hybrid DFT (HSE06) run on hexagonal ordered W0.25Mo0.75S2 (P-6m2, no. 187) finished: calculated band-gap energy = 1.4 eV
DFT (r2SCAN) run on orthorhombic Ta2PtPd (Amm2, no. 38) finished: calculated band-gap energy = 0.0 eV
DFT (r2SCAN) run on cubic FrCaH3 (Pm-3m, no. 221) finished: calculated band-gap energy = 3.4 eV
HSE06+D3 run on tetragonal ordered AlSb0.5P0.5 (I-42d, no. 122) finished: calculated band-gap energy = 1.7 eV
DFT (r2SCAN) run on tetragonal La2Ir4Ga3Sb (P-4m2, no. 115) finished: calculated band-gap energy = 0.0 eV
hybrid DFT (HSE06) run on InBPSb (P21/m) finished: calculated band-gap energy = 0.0 eV
hybrid DFT (HSE06) run on orthorhombic NaV2O5 (Pmn21, no. 31) finished: calculated band-gap energy = 2.1 eV [experiment: NaV2O5 (Pmmn): optical gap = 0.9 eV (single crystal, 300 K, ellipsometry)]
DFT (r2SCAN) run on BaCeTcN4 (P21/m) finished: calculated band-gap energy = 0.2 eV
DFT (r2SCAN) run on Pd3Sn2Sb (Cmcm) finished: calculated band-gap energy = 0.0 eV
hybrid DFT (HSE06) run on monoclinic B3O3N (Cm, no. 8) finished: calculated band-gap energy = 6.9 eV
hybrid DFT (HSE06) run on tetragonal ZnSnP2 (P-4m2, no. 115) finished: calculated band-gap energy = 1.3 eV [experiment: ZnSnP2 (I-42d): band gap = 1.45 eV (298 K)]
hybrid DFT (HSE06) run on cubic ZnTiF6 (Fm-3m, no. 225) finished: calculated band-gap energy = 6.8 eV
hybrid DFT (HSE06) run on monoclinic CsBePuSe3 (P21/m, no. 11) finished: calculated band-gap energy = 2.1 eV
DFT (PBEsol) run on rhombohedral Sc4PtNi2Al (R-3m, no. 166), -1.5% biaxial strain in (0001), no Poisson relaxation finished: calculated band-gap energy = 0.0 eV
hybrid DFT (HSE06) run on C30H30Er2N2O16 (P-1) (remark: 4f levels left out) finished: calculated band-gap energy = 4.4 eV
hybrid DFT (HSE06) run on AgMgVO4 (Pnma) finished: calculated band-gap energy = 3.8 eV
HISS+SOC run on trigonal Mo4W5 (P-3m1, no. 164) finished: calculated band-gap energy = 0.0 eV
hybrid DFT (HSE06) run on monoclinic Al2TeSCl2 (Cm, no. 8) finished: calculated band-gap energy = 3.1 eV
hybrid DFT (HSE06) run on hexagonal IrO3 (P6322, no. 182) finished: calculated band-gap energy = 0.0 eV
hybrid DFT (HSE06) run on trigonal KCu3Se2 (P-3m1, no. 164) finished: calculated band-gap energy = 2.1 eV
DFT (r2SCAN) run on AgAuTe (F-43m) finished: calculated band-gap energy = 0.0 eV
DFT (r2SCAN) run on orthorhombic Cu3Au13 (Amm2, no. 38) finished: calculated band-gap energy = 0.0 eV
DFT (r2SCAN) run on orthorhombic Cu2SnTe3 (Imm2, no. 44) finished: calculated band-gap energy = 0.0 eV
hybrid DFT (HSE06) run on rhombohedral ordered Ba0.5Ca0.5F(10-10) slab (R-3m, no. 166), film thickness 7.5 Å finished: calculated band-gap energy = 0.0 eV
DFT (r2SCAN) run on tetragonal Ca2SnS2Se2 (I4/mmm, no. 139) finished: calculated band-gap energy = 0.0 eV
DFT (PBEsol) run on tetragonal SnSe(1 1 0) slab (I4/mmm, no. 139), film thickness 9.1 Å finished: calculated band-gap energy = 0.0 eV [experiment: bulk SnSe (B29, Pnma): band gap = 0.88 eV]
hybrid DFT (HSE06) run on triclinic C2ONCl (P-1, no. 2) finished: calculated band-gap energy = 4.9 eV
r2SCANh run on Y2O2(O2) (C2/m) finished: calculated band-gap energy = 4.1 eV
hybrid DFT (HSE06) run on tetragonal Eu2H5 (I41/amd, no. 141) finished: calculated band-gap energy = 0.0 eV
hybrid DFT (HSE06) run on monoclinic Ce2TaS6 (P21/c, no. 14) finished: calculated band-gap energy = 0.0 eV
r2SCAN+rVV10 run on trigonal BeGeN2 (P3m1, no. 156) finished: calculated band-gap energy = 2.9 eV [experiment: BeGeN2 (Pmc21): band gap = 4.9 eV (powder, diffuse reflectance)]
DFT (r2SCAN) run on tetragonal ZrTiCo (P4/nmm, no. 129) finished: calculated band-gap energy = 0.0 eV